With PBEsol+DMFT, we obtain for NiFe2Se4 in No. 12 a largest lasting magnetic moment of any d shell in the paramagnetic regime of 2.004 μ_B and a maximum equal-time d-shell moment of 2.502 μ_B.
Calculations on In3S4 in No. 12 with GGA-PBEsol yield a V/N of 22.7 Å3/atom. Experiment gives In3S4 (Fd-3m) a volume of 22.02 Å³/atom (diffraction).
With HSE, we obtain for Rb2CoMnSe4 in No. 70 a calculated smallest direct band-gap energy Eg,dir of 0.38 eV.
Calculations on Mo15Sn2Se19 in No. 167 ((0001) plane strained biaxially by -3%) with r²SCAN (remark: without LO-TO splitting) yield a maximum zone-center phonon frequency (no LO-TO splitting) of 313 cm^-1.
Calculations on La2RhCuC in No. 123 with HSE yield a lowest optical-branch frequency at the BZ center (negative for an imaginary mode) of 25.71 cm^-1.
With r²SCAN, we obtain for LaPdGa6 in No. 123 an imaginary part of the dielectric constant due to interband transitions at 0.5 eV of 87, an imaginary part of the dielectric constant due to interband transitions at 0.75 eV of 54, an imaginary part of the dielectric constant due to interband transitions at 1 eV of 36, an imaginary part of the dielectric constant due to interband transitions at 1.25 eV of 29, an imaginary part of the dielectric constant due to interband transitions at 1.5 eV of 20 and an imaginary part of the dielectric constant due to interband transitions at 2 eV of 23.
Calculations on YPt2 on GaN(000-1) with r²SCAN yield an interfacial energy γ of 1.43 J/m².
With GGA-PBEsol, we obtain for a (10-10)-oriented LaAg3Zn2 surface in No. 194 (thickness t = 7.9 Å) (remark: doubtful: the cells may differ in a second way, such as a distortion that only some of them made, so their differences needn't come from the stated change) a γ_surf of 1.14 J/m².
With r²SCAN, we obtain for Nb6NiSn2 in No. 189 a shortest Nb–Ni distance of 2.49 Å and a shortest Nb–Sn distance of 2.87 Å.
With r²SCAN+rVV10, we obtain for C17H11NdO11 in No. 2 an electron band mass of 11.00 m_0.
Calculations on MgGaAlO4 in No. 74 with GGA-PBEsol yield a lowest optical-branch frequency at the BZ center (negative for an imaginary mode) of 152.9 cm^-1.
Calculations on PrAgAl3 in I4mm with PBEsol+SOC yield a net magnetization of 0.43 Bohr magnetons per atom.
With optPBE-vdW, we obtain for MoSe2 in C2/m (at 0.5 GPa) a V/N of 21.8 Å3/atom.
Calculations on SrO(100) on top of AlNbO4(20-1), fit 2 with r²SCAN+rVV10 yield a work of separation W_sep of 1.31 J/m², a shortest interatomic distance across the interface of 1.96 Å and a potential step due to the interface dipole of -1.35 eV.
Calculations on FeCoPt in No. 62 with EAM (force field) yield a VRH shear modulus G of 46.97 GPa, a Young's modulus (Voigt–Reuss–Hill average) of 131.2 GPa, a Poisson's ratio (Voigt–Reuss–Hill average) of 0.397, a longitudinal wave velocity of the polycrystalline aggregate of 4.370 km/s, a polycrystalline transverse sound velocity of 1.808 km/s and a Debye temperature ΘD from the average sound velocity of 266.5 K.
Calculations on Th3Ge2 in No. 127 with r²SCAN yield a ħω_p of 2.89 eV, an rms electron group velocity at EF of 3.22 ×10⁵ m/s, a ρ0 × λ of 21.1 ×10⁻¹⁶ Ω m², a minimum plasma frequency of 2.65 eV, a largest principal plasma frequency of 3.01 eV and a ρλ product along the best axis of 19.9 ×10⁻¹⁶ Ω m².
With r²SCAN+rVV10, we obtain for CdAu2Br8 in No. 15 a Vzz at the Cd nucleus of 0.94 ×10²¹ V/m² and an EFG asymmetry (Cd) of 0.31.
With r²SCAN, we obtain for Mg31ZnO32 in No. 221 a specific heat at constant volume at 298 K of 0.883 kJ/(kg K).
With r²SCAN, with independent particles, we obtain for La2Pd5GaO2 in I4/mmm an optical constant k of the film at 193 nm of 1.35 and a thin-film refractive index (n) at λ = 193 nm of 1.60.
Calculations on NiPd6Au in No. 123 with r²SCAN yield a calculated Eg (with SOC) of 0.00 eV.
Calculations on chalcopyrite ZnSiAs2 with HSE yield a net magnetization of 0.00 Bohr magnetons per atom.
Calculations on hydrogen in an interstitial position in Hf3O3N2 in No. 8 with r²SCAN with HSE06 band edges (remark: further charges may be stable) yield a (−/+) defect level above the top of the valence band of 2.72 eV and a (−/+) defect level below the bottom of the conduction band of 1.83 eV.
Calculations on MgTa2O6 in No. 12 with vdW-DF2 yield an electron band mass of 1.65 m_0.
With r²SCAN, we obtain for Y3InB in No. 221 a Vzz at the Y nucleus of -19.5 ×10²¹ V/m², an EFG asymmetry (Y) of 0.00, a Vzz at the In nucleus of 0.00 ×10²¹ V/m² and a Vzz at the B nucleus of 0.00 ×10²¹ V/m².
Calculations on FeC4PH12Br4 in No. 216 with r²SCAN+rVV10 yield a G of 5.1 GPa, a modulus of elasticity of 12.7 GPa, a lateral contraction ratio ν of 0.26, a density of 2.36 g/cc, a bulk modulus −V(∂P/∂V) of 8.7 GPa and an AU of 0.01.
Calculations on orthopyroxene MgGeO3 with r²SCAN yield an E_form of -2.35 eV atom⁻¹. In the lab, MgGeO3 (phase not stated) shows a formation enthalpy of -1208.3 kJ/mol (298 K).
Calculations on Zr2Pd4In3 in No. 164 with r²SCAN (remark: metallic, and in good metals electrons carry most of the heat) yield a K/G of 4.91, a vl of 4.16 km/s, a shear wave velocity of 1.66 km/s, a Debye sound velocity vD of 1.89 km/s, a Debye temperature of 212 K and a minimal lattice thermal conductivity (k_min) of 0.60 W/mK.
Calculations on Ca3MnN3 in No. 176 with r²SCAN yield a m*_DOS (electrons) of 3.8 m_0, an effective density of states at the conduction band edge at 300 K of 1.9e+20 cm^-3, a gap to the next-higher conduction band in the same spin channel of 1.23 eV, an effective hole mass of 3.2 m_0, a mdh* of 9.6 m_0 and a VB effective density of states at 300 K of 7.5e+20 cm^-3.
With r²SCAN, we obtain for PdGe in No. 194 a number of electrons in occupied 4d states per Pd atom of 9.2, a normalized first moment of the occupied Pd 4d projected density of states about EF of -3.75 eV, a number of electrons in occupied 4s states per Ge atom of 1.5, a normalized first moment of the occupied Ge 4s projected density of states about EF of -8.78 eV, a number of electrons in occupied 4p states per Ge atom of 2.6 and a normalized first moment of the occupied Ge 4p projected density of states about EF of -3.48 eV.
Calculations on Mn4OF6 in No. 186 with r²SCAN+U yield an upper bound on the polarization switching barrier of 192 meV/atom, an upper limit on the depth of the polar energy well of 192 meV/atom, an intrinsic coercive field Ec (upper bound) of 433 MV/cm and an E_nonpolar − E_polar of 192 meV/atom.
With GGA-PBEsol, we obtain for a (100)-oriented TiNi3 surface in No. 139 (thickness t = 3.5 Å) a work function of 4.31 eV.
Calculations on ordered In0.2Sc0.8N in No. 87 with PET-MAD-S 1.6 (machine-learned potential) yield an E_form of -1.76 eV atom⁻¹.